Benchmark for orthorhombic bixbyite Mn2O3

Density. Calculations give 5.03 g/cm³ with HSE06 and 4.94 g/cm³ with r²SCAN+U. In the lab it is 4.89 g/cm³ (α, 298 K).

Formation energy. Calculations give -1.548 eV/atom with RPBE, -2.018 eV/atom with r²SCAN+U, -1.91 eV/atom with MS2, -1.773 eV/atom with LDA, -1.738 eV/atom with BEEF-vdW, -1.897 eV/atom with HSE06, -2.057 eV/atom with r²SCAN0, -1.681 eV/atom with revTPSS, -1.913 eV/atom with PBE0, -1.779 eV/atom with BLYP, -2.082 eV/atom with r2SCAN, -1.95 eV/atom with PBE+U, -1.732 eV/atom with BEEF-vdW, with its ensemble's spread and -1.634 eV/atom with PBE. Experiment gives -958 kJ/mol, or -1.99 eV/atom (formation enthalpy, orthorhombic).

Cohesive energy. Calculations give 5.22 eV/atom with r²SCAN+rVV10 and 5.06 eV/atom with r2SCAN. Measurements give 4.686 eV per atom (rhombic, 0 K).

Volume. Calculations give 10.4 Å³/atom with r2SCAN, 10.52 Å³/atom with rev-vdW-DF2, 9.55 Å³/atom with LDA, 10.01 Å³/atom with PBEsol, 10.53 Å³/atom with revTPSS, 10.34 Å³/atom with AM05, 10.34 Å³/atom with SCAN, 10.6 Å³/atom with PBE, 10.33 Å³/atom with r²SCAN+D4, 10.69 Å³/atom with B3LYP, 10.42 Å³/atom with PBE0, 10.42 Å³/atom with HSE06, 10.29 Å³/atom with r²SCAN0 and 10.4 Å³/atom with vdW-DF-cx. Measurements give 10.44 Å³/atom (diffraction) and 10.43 Å³/atom (diffraction).